| Element | First electron affinity (eV) |
|---|---|
| chlorine (Cl) | 3.61 |
| argon (Ar) | unbound |
| potassium (K) | 0.50 |
| calcium (Ca) | 0.025 |
| scandium (Sc) | 0.18 |
| titanium (Ti) | 0.076 |